First-principles data

K2ZnSn2Se6 (P4/ncc) / revPBE+D3 / lattice parameter along the a axis 8.062 Å / length of lattice vector c 19.457 Å [experiment: a = 8.151, c = 19.57 Å (293 K, diffraction)]
HfTi6Sn (Amm2) / r2SCAN / occupation n_5p per Sn atom 3.3 / DOS-weighted average of E − E_F over occupied Sn 5p states -3.07 eV
Sr4OI6 (P63mc) / r²SCAN+rVV10 / principal EFG component V_zz at the O site 0.39 ×10²¹ V/m² / quadrupole asymmetry parameter for oxygen 0.00 / abs(C_Q) for O 0.243 MHz / highest pure quadrupole resonance frequency of oxygen 0.073 MHz
Ga4SSe3Te2 (R3m) / r²SCAN+D3(BJ) (remark: without LO-TO splitting) / highest-frequency Γ mode without LO–TO splitting 290 cm^-1
NiNa2Mn2O6 (R3), on the lattice of NiAg2Mn2O6 / r2SCAN / average electron effective mass 3.91 m₀
BaPbCd2F8 (#119) / r2SCAN / hole effective mass m_h* in the (001) plane 1.7 m₀
LaRhZn11 (#2), neutral H interstitial, 26-atom cell, μ_i = μ_i(pure element) / r²SCAN+D3(BJ) / formation energy E_f 0.15 eV
Zr2TiNi4Sb4 (#121) / r2SCAN / Zr root mean square displacement (1D RMSD) at 298 K 0.062 Å / Ti root mean square displacement (1D RMSD) at 298 K 0.070 Å / Ni root mean square displacement (1D RMSD) at 298 K 0.071 Å / Sb root mean square displacement (1D RMSD) at 298 K 0.069 Å
LaO(O2) (#63) / r²SCAN shifted to the HSE06 gap / calculated E_onset − E_g 0.06 eV
CaTi2O5 (C2) / r²SCAN+rVV10 (remark: doubtful) / hole effective mass m_h* harmonically averaged over directions 4.872 m₀
(010) GeSiO4 surface (#65) / r2SCAN / specific surface energy 1.28 J/m2
film of SrRuO3 (010) [Pnma] on BeTe (100) [F-43m], coincidence cell 2 / r²SCAN+rVV10 with HSE06 band edges (remark: this method failed a lab check: a barrier's change between two metals on one substrate) / Schottky barrier to the conduction band 1.85 eV / Schottky barrier to the valence band 0.537 eV
Ba8IrAg2Au (P2/m) / r2SCAN / 46 component of the elastic stiffness tensor in Voigt notation 2.4 GPa
K4Au2IBr (#10) / r²SCAN+rVV10 / abs(C_Q) for Br 11.0 MHz / highest pure quadrupole resonance frequency of bromine 6.31 MHz
AgTi2S4 (#12) / r2SCAN / density of states at the Fermi energy 0.55 per eV per atom
GaTe (#12) / r²SCAN+rVV10 / electron effective mass along [010] 0.17 m₀ / effective electron mass along c* 0.31 m₀ / conduction-band effective mass along a 0.72 m₀
NdOSe (Cmce) / HSE06 (remark: 4f levels left out) / calculated electronic band gap 1.22 eV
BaBi2 (#11) / r²SCAN+rVV10 / plasma energy ħω_p 1.43 eV / root mean square (RMS) electron velocity on the Fermi surface 4.90 ×10⁵ m/s / ρλ 126 ×10⁻¹⁶ Ω m² / minimum unscreened plasma frequency 0.85 eV / Drude plasma energy (maximum over directions) 1.89 eV / ρ × λ (best axis) 79.9 ×10⁻¹⁶ Ω m²
SrCaMgAsP (Cmc21) / r²SCAN and r²SCAN+rVV10 / largest ω_LO among the polar modes 376 cm^-1
amorphous SiO2/largely crystalline HfO2 stack with an Dy–Ba oxide layer, 75% Dy and 25% Ba / r2SCAN (remark: a learned potential made the glass) / shift in threshold voltage -0.667 V / thickness increase 2.691 Å / energy per cation with respect to the bulk crystalline oxide -0.510 eV
WN (#186), +1.6% equibiaxial strain in (0001) / r2SCAN / atomic volume 10.4 A^3/atom [experiment: unstrained WN (P-6m2): volume = 10.23 Å³/atom (diffraction)]
TlYGeCl6 (#149) / r²SCAN+rVV10 / ab-plane effective electron mass 2.1 m₀ / electron m* (∥ c) 1.2 m₀
Ba4AmRu3O12 (C2/m) / r2SCAN / calculated electronic band gap 0.00 eV
InGaSTe (#164), ultrathin sheet, 3L / HSE06+D3 / energy of cleavage 0.21 J/m2
LiSc(CO3)2 (#148) / r²SCAN shifted to the HSE06 gap / optical absorption edge at 1 μm⁻¹ (direct transitions only) 6.21 eV / calculated E_onset − E_g 0.22 eV / optical absorption edge at 10 μm⁻¹ (direct transitions only) 6.83 eV / absorption coefficient at 589 nm from direct transitions 0.00 per μm / ideal solar cell efficiency for a 0.5 μm thick absorber with direct absorption only 0.0 %
L12 ZrIr3 (#221) / r2SCAN / calculated electronic band gap 0.00 eV
Fe3Zn4 (#139) / r2SCAN / total magnetic moment per atom 1.15 μ_B/atom
C49-TiSi2 on Ge(111) / r²SCAN with HSE06 band edges / Schottky barrier to the conduction band 0.646 eV / Schottky barrier to the valence band 0.00634 eV
Hf2Pt4InSn (P-3m1) / r2SCAN / ΔE_f -0.92 eV per atom
P3121 Te(10-10) on Fd-3m La2Zr2O7(110) / r²SCAN+rVV10 / separation work 0.29 J/m2 / shortest nearest-neighbor distance across the interface 2.82 Å / interface dipole barrier 0.15 eV
alpha-MoO3 (#62) / rev-vdW-DF2 / ΔE_f -2.02 eV per atom [experiment: formation enthalpy = -745.2 kJ/mol (molybdite, 298 K)]
Pb15TiO17 (#25) / r²SCAN+rVV10 / calculated E_g (with SOC) 1.48 eV